When a (110)-oriented surface of NiPdCoFe (P4mm) (thickness t = 3.6 Å) is calculated with HSE, the calculated band gap is 0.00 eV.
We ran HSE on W$_{2}$YCsO$_{8}$ (P-3m1) and found that its calculated band gap is 6.19 eV.
When CdSiSb2 (I-42d) is calculated with DD-RSH-CAM with spin-orbit coupling, the calculated band gap is 0.80 eV.
When V2O5 (Pnma) is calculated with LC-ωPBE, the calculated band gap is 8.98 eV. Experimentally, V2O5 (Pmmn) has an optical gap of 2.31 eV (powder, diffuse reflectance).
We ran HSE on Sr2YGeSe5 (Cmc21) and found that its calculated band gap is 0.00 eV.
When Ti$_{2}$N$_{2}$O (I4/mmm) (lattice fixed to that of Zr$_{2}$N$_{2}$O) is calculated with HSE, the calculated band gap is 1.85 eV.
We ran r²SCANh on C$_{6}$H$_{6}$BrN (P2$_{1}$/m) and found that its calculated band gap is 4.68 eV.
We ran HSE on Ag$_{4}$BrClF$_{2}$ (Pmmn) and found that its calculated band gap is 1.79 eV.
When ordered AlAs$_{0.6}$Sb$_{0.4}$ (Imm2) (+3% (001) biaxial strain) is calculated with WC, the calculated band gap is 0.80 eV.
We ran OFR2 on NiAgBi4 (P4/mmm) and found that its calculated band gap is 0.00 eV.
When Ti$_{2}$ZrN (Cmmm) is calculated with HSE03, the calculated band gap is 0.00 eV.
When Tl3CeSb2Se6 (C2/m) is calculated with HSE, the calculated band gap is 1.13 eV.
We ran HSE on Bi$_{3}$SbO$_{7}$ (P-1) and found that its calculated band gap is 3.47 eV. Measurements on Bi3SbO7 (P-1) find a band gap of 2.71 eV (powder, UV-vis diffuse reflectance).
When NpThK$_{2}$Te$_{4}$ (P2/m) is calculated with HSE, the calculated band gap is 0.00 eV.
When Be2Mg2Se3Te (R3m) (+2% uniaxial strain along [1-100]) is calculated with mTASK, the calculated band gap is 2.95 eV.
We ran GGA-PBEsol on a (010)-oriented surface of ordered Cd$_{0.5}$Hg$_{0.5}$S (Pmc2$_{1}$) (thickness t = 21.5 Å) and found that its calculated band gap is 0.60 eV.
When hexagonal Ho$_6$FeSb$_2$ (P-62m) is calculated with r²SCAN+rVV10 (remark: 4f levels left out), the calculated band gap is 0.00 eV.
We ran HSE on Ca10InNb5O24 (P-1) and found that its calculated band gap is 4.73 eV.
We ran GLLB-SC on SnSiS2Se2 (C2) (on the lattice of GeSiS2Se2) and found that its calculated band gap is 3.01 eV.
We ran HSE on Cs2K5O2Cl3 (I4/mmm) and found that its calculated band gap is 2.47 eV.
We ran DFT-LDA on SbNTe (P2$_{1}$/c) and found that its calculated band gap is 0.67 eV.
We ran RS-DDH on Ba2AuAs (Fm-3m) and found that its calculated band gap is 0.82 eV.
When SnRh$_{2}$LaSb (P4/nmm) is calculated with HSE, the calculated band gap is 0.00 eV.
When ordered Mg$_{1.875}$Zn$_{0.125}$WO$_{5}$ (Cm) is calculated with r²SCANh, the calculated band gap is 3.70 eV.